{"compound": "zinc-blende ZnSe", "space_group": "F-43m", "expt.": "band gap 2.67 eV (zincblende)", "method": "PBE0@PBE", "calculated Eg [eV]": 3.11}
{"compound": "KYS2", "space_group": "No. 166", "system": "ε_biax = +0.75% in the (0001) plane", "expt.": "KYS2 (R-3m): band gap 4.01 eV (doped, band edge in photoluminescence excitation)", "method": "PBEsol", "calculated Eg [eV]": 2.22}
{"compound": "LiAg3Br4", "space_group": "Pm-3m", "method": "HSE06", "calculated Eg [eV]": 2.15}
{"compound": "Li2SrP4O12", "space_group": "No. 5", "method": "HSE06", "calculated Eg [eV]": 7.18}
{"compound": "In3AlAs4", "space_group": "No. 115", "system": "fixed In3AlP4 cell", "method": "HSE06@PBE", "calculated Eg [eV]": 1.49}
{"compound": "K4I3F", "space_group": "No. 221", "method": "PBE", "calculated Eg [eV]": 3.63}
{"compound": "CdGe2S4", "space_group": "No. 82", "method": "DD-RSH-CAM with spin-orbit coupling", "calculated Eg [eV]": 2.51}
{"compound": "CdZn3Se4", "space_group": "No. 8", "expt.": "CdZn3Se4 (alloy, F-43m): band gap 2.46 eV (film, 15 K, photoluminescence)", "method": "HSE06@PBE", "calculated Eg [eV]": 1.99}
{"compound": "NbS2Br2", "space_group": "No. 12", "method": "r2SCAN+D4", "calculated Eg [eV]": 1.65}
{"compound": "V2O5", "space_group": "No. 2", "system": "ε_biax = +1% in the (100) plane", "expt.": "unstrained V2O5 (Pmmn): band gap 2.34 eV", "method": "PBE+D3(BJ)", "calculated Eg [eV]": 1.69}
{"compound": "AlBr3", "space_group": "C2/m", "method": "HSE06", "calculated Eg [eV]": 4.77}
{"compound": "stephanite (Ag5SbS4)", "expt.": "band gap 1.6 eV (stephanite)", "method": "HSE06", "calculated Eg [eV]": 1.56}
{"compound": "tetragonal YPO4", "expt.": "optical gap 8.55 eV (powder, 7 K, exciton peak in VUV luminescence excitation spectrum)", "method": "PBE", "calculated Eg [eV]": 5.91}
{"compound": "Ge2SiCN4O2", "space_group": "P1", "method": "r2SCAN", "calculated Eg [eV]": 4.21}
{"compound": "Na3Sn2Cl7", "space_group": "P1", "method": "r2SCAN+rVV10", "calculated Eg [eV]": 3.45}
{"compound": "FeP4", "space_group": "No. 14", "expt.": "FeP4 (monoclinic, P21/c): band gap 0.32 eV (300 K, thermal gap, twice the resistivity activation energy, resistivity vs temperature)", "method": "HSE06", "calculated Eg [eV]": 1.40}
{"compound": "Sr2TiO3(TeO3)", "space_group": "No. 146", "method": "HSE06", "calculated Eg [eV]": 3.71}
{"compound": "LaNbO4", "space_group": "No. 14", "expt.": "LaNbO4 (monoclinic fergusonite, C2/c): band gap 4.35 eV (powder, UV-vis diffuse reflectance)", "method": "HSE06", "calculated Eg [eV]": 4.79}
{"compound": "KSrRuO4", "space_group": "P4/nmm", "method": "r2SCAN+rVV10", "calculated Eg [eV]": 0.71}
{"compound": "MgZrS2", "space_group": "No. 194", "method": "HSE06 with spin-orbit coupling", "calculated Eg [eV]": 0.76}
{"compound": "SnP2S6", "space_group": "R3", "expt.": "band gap 2.3 eV (layered rhombohedral R3, single crystal, UV-Vis-NIR transmission)", "method": "GW (G0W0 from r2SCAN)", "calculated Eg [eV]": 2.43}
{"compound": "K2PbO3", "space_group": "No. 36", "method": "HSE06", "calculated Eg [eV]": 2.74}
{"compound": "TaAg", "space_group": "No. 129", "system": "+4.5% shear deformation between [110] and [001]", "method": "SCAN", "calculated Eg [eV]": 0.00}
{"compound": "niningerite (MgS)", "system": "under an applied pressure of 10 GPa", "method": "HSE06@PBE", "calculated Eg [eV]": 4.13}